{"compound": "SrMgZnAl2", "space_group": "Imm2, #44", "method": "SevenNet-l3i5 (machine-learned potential)", "remark": "without LO-TO splitting", "highest phonon wavenumber at q = 0 (without LO–TO splitting) [cm-1]": 260}
{"compound": "In3Ga4PAs6", "space_group": "R3m", "method": "PET-OMat-S (machine-learned potential)", "remark": "without LO-TO splitting", "highest phonon wavenumber at q = 0 (without LO–TO splitting) [cm-1]": 310}
{"compound": "Ag2CdGeS4", "space_group": "I-42m, #121", "system": "[100] axis strained uniaxially by -1%", "method": "r2SCAN", "remark": "without LO-TO splitting", "highest phonon wavenumber at q = 0 (without LO–TO splitting) [cm-1]": 373}
{"compound": "BaCaGeSe4", "space_group": "P21/m, #11", "method": "r2SCAN+rVV10", "remark": "has imaginary modes; without LO-TO splitting", "highest phonon wavenumber at q = 0 (without LO–TO splitting) [cm-1]": 309}
{"compound": "NaLiSrSiO4", "space_group": "I-4", "system": "-3% biaxial strain in the (001) plane, other dimensions held", "method": "PBEsol", "remark": "without LO-TO splitting", "highest phonon wavenumber at q = 0 (without LO–TO splitting) [cm-1]": 890}
{"compound": "MgVPd2", "space_group": "P4/mmm, #123", "method": "HSE06", "remark": "without LO-TO splitting", "highest phonon wavenumber at q = 0 (without LO–TO splitting) [cm-1]": 283}
{"compound": "rutile vanadium dioxide", "system": "+0.75% (110) biaxial strain", "method": "r2SCAN", "remark": "without LO-TO splitting", "highest phonon wavenumber at q = 0 (without LO–TO splitting) [cm-1]": 628, "measured": "unstrained VO2 (low-temperature phase, P21/c): highest zone-centre phonon 710 cm⁻¹ (infrared-active, E perpendicular to a_m, infrared spectroscopy)"}
{"compound": "RuAsP", "space_group": "Pmn21", "method": "r2SCAN", "remark": "without LO-TO splitting", "highest phonon wavenumber at q = 0 (without LO–TO splitting) [cm-1]": 449}
{"compound": "Nb3Mo13", "space_group": "Amm2", "method": "PET-MAD-S 1.6 (machine-learned potential)", "remark": "without LO-TO splitting", "highest phonon wavenumber at q = 0 (without LO–TO splitting) [cm-1]": 229}
{"compound": "YMO", "space_group": "P63cm, #185", "method": "r2SCAN+U", "remark": "without LO-TO splitting", "highest phonon wavenumber at q = 0 (without LO–TO splitting) [cm-1]": 755, "measured": "highest zone-centre phonon 685 cm⁻¹ (10 K, Raman)"}
{"compound": "AuScTe2", "space_group": "I-42d, #122", "method": "PBEsol", "remark": "without LO-TO splitting", "highest phonon wavenumber at q = 0 (without LO–TO splitting) [cm-1]": 240}
{"compound": "MgMnPt4Au2N2", "space_group": "I4/mmm, #139", "method": "PBEsol", "remark": "not the ground state; without LO-TO splitting", "highest phonon wavenumber at q = 0 (without LO–TO splitting) [cm-1]": 605}
{"compound": "CsK2Cu3As2", "space_group": "R-3m, #166", "method": "r2SCAN", "remark": "without LO-TO splitting", "highest phonon wavenumber at q = 0 (without LO–TO splitting) [cm-1]": 289}
{"compound": "ordered CdSe0.5Te0.5", "space_group": "P3m1, #156", "method": "LDA", "remark": "without LO-TO splitting", "highest phonon wavenumber at q = 0 (without LO–TO splitting) [cm-1]": 183}
{"compound": "CaCl2·6H2O", "space_group": "P321", "method": "r2SCAN+rVV10", "remark": "without LO-TO splitting", "highest phonon wavenumber at q = 0 (without LO–TO splitting) [cm-1]": 3657}
{"compound": "Cd2FeGeO4", "space_group": "P1, #1", "method": "r2SCAN+U", "remark": "without LO-TO splitting", "highest phonon wavenumber at q = 0 (without LO–TO splitting) [cm-1]": 723}
{"compound": "Cu4AgIn", "space_group": "Cmmm, #65", "method": "PBEsol", "remark": "without LO-TO splitting", "highest phonon wavenumber at q = 0 (without LO–TO splitting) [cm-1]": 223}
{"compound": "platinum digermanide", "space_group": "Fm-3m, #225", "system": "keeping the PtSn2 lattice", "method": "HSE12s+SOC", "remark": "without LO-TO splitting", "highest phonon wavenumber at q = 0 (without LO–TO splitting) [cm-1]": 88}
{"compound": "La2PdGe", "space_group": "Amm2, #38", "method": "PET-MAD-S 1.6 (machine-learned potential)", "remark": "without LO-TO splitting", "highest phonon wavenumber at q = 0 (without LO–TO splitting) [cm-1]": 145}
{"compound": "MgZrZn2", "space_group": "Amm2, #38", "method": "PET-OMAD-S (machine-learned potential)", "remark": "without LO-TO splitting", "highest phonon wavenumber at q = 0 (without LO–TO splitting) [cm-1]": 247}
{"compound": "TlSe-type In0.5Ga0.5Te", "system": "+2% (110) biaxial strain, out-of-plane dimension fixed", "method": "r2SCAN", "remark": "without LO-TO splitting", "highest phonon wavenumber at q = 0 (without LO–TO splitting) [cm-1]": 220}
{"compound": "Sr2Al2O5", "space_group": "Ima2, #46", "method": "r2SCAN", "remark": "without LO-TO splitting", "highest phonon wavenumber at q = 0 (without LO–TO splitting) [cm-1]": 879}
{"compound": "lithium hexafluorozirconate", "space_group": "P-31m, #162", "method": "r2SCAN", "remark": "without LO-TO splitting", "highest phonon wavenumber at q = 0 (without LO–TO splitting) [cm-1]": 579}
{"compound": "FeInAlF6", "space_group": "C2", "method": "r2SCAN+U", "remark": "without LO-TO splitting", "highest phonon wavenumber at q = 0 (without LO–TO splitting) [cm-1]": 572}